Q: What does r2SCAN+U give for LiMg7Mo16O32 (P1)?
A: The largest atomic magnetic moment is 1.74 Bohr magnetons, the saturation magnetization is 0.02 T and the min(E_non-FM) − E_FM is -201 meV per magnetic atom.

Task: estimate the r2SCAN result for ScIr₃Si₇(101̄1) surface (R3̄c, No. 167) (outermost layer a half-occupied layer of IrSi, subsurface Si, Si, IrSi and Sc).
Answer: isotropic surface stress f (tensile positive) 1.4 N/m

Q: What does r2SCAN give for In₂Al₂AsSb₃ (P3m1, No. 156) (remark: doubtful: the gap is so narrow that the bands may be crossed or inverted)?
A: The theoretical band gap is 0.1 eV.

Task: estimate the PBEsol result for Mo2Co3Si (P63/mmc).
Answer: total magnetic moment per atom 0.0 μB/atom

Task: estimate the r2SCAN+rVV10 result for CrPSe₃ (P2₁/m, No. 11).
Answer: electron effective mass 1.10 m_e

Q: What does r2SCAN shifted to the HSE06 gap give for BaCu(SeO₄)₂ (P1̄, No. 2)?
A: The direct absorption onset at α = 1 μm⁻¹ is 4.24 eV, the theoretical E_onset − E_g is 0.06 eV, the direct absorption onset at α = 10 μm⁻¹ is 5.83 eV, the α_direct at λ = 589 nm is 0.00 per μm and the η_max of an ideal 0.5 μm thick solar cell (direct transitions only) is 0.0 %.

Task: estimate the r2SCAN result for K₃Na₂LiTeO₆ (Cc, No. 9).
Answer: Raman shift of the strongest line 644 cm⁻¹, percentage share of the strongest Raman line in the spectrum's area 53, Raman efficiency (strongest line) 92 ×10⁻⁹ per cm per sr, Raman scattering efficiency dS/dΩ summed over all modes 180 ×10⁻⁹ per cm per sr and Tr(ε_∞)/3 2.79

When Ba2NiWO6 (Fm-3m) is measured, the band gap is 3.2 eV (powder, UV-visible diffuse reflectance).
Task: estimate the HSE06 result for Ba₂NiWO₆ (Fm3̄m, No. 225).
Answer: theoretical E_g (direct) 4.64 eV and theoretical E_gap with SO coupling 4.46 eV